First-principles data

Compound & Space group & System & observed & Method & Remark & Result \\
\hline
AgAlSe4Si & I-4, #82 & Ti dopant on an Al site (Ti_Al) & - & DD-RSH-CAM & - & E_CBM - E(+1/0) 3.00 eV; E(0/-1) - E_VBM 2.23 eV \\
AgBi2Pd2 & Immm, #71 & - & - & DFT (r2SCAN) & - & ε_1 at 633 nm -7.8; dielectric loss factor ε″ at 633 nm wavelength 20 \\
alpha-ZnP2 & P43212 & -1.5% uniaxial strain along [001] & unstrained ZnP2 (P43212): smallest direct gap 2.46 eV (at an unstated temperature) & hybrid DFT (HSE06) & - & calculated minimum direct band gap 2.184 eV \\
NiPd5 (10-10) & R32, #155 & 4.0 Å thick film & - & PBEsol+DMFT & - & largest long-lived d-shell local moment in the paramagnetic state 0.942 μB; highest instantaneous on-site magnetic moment of the d electrons 1.045 μB \\
MnPt7Si2 (100) & I4/mmm, #139 & 3.9 Å thick film & - & PET-OMat-S (machine-learned potential) & not the ground state & γ_surf 1.71 J m-2 \\
B2Fe13La3 & P6/mmm, #191 & - & - & DFT (r2SCAN) & - & saturation magnetic polarisation J_s 1.30 T; spin polarization of the density of states at the Fermi level -47 % \\
NaLi3NiTeO6 & C2 & - & - & r²SCAN+U & - & distance to the convex hull 31 meV atom⁻¹; density 4.61 g/cm^3; ΔH_f (incl. SOC) -1.807 eV/atom \\
a-SiAlZrOxNy (Si:Al:Zr = 61:30:9, O:N = 49:51) & - & - & - & DFT (r2SCAN) & a learned potential made the glass & static dielectric constant 8.843 \\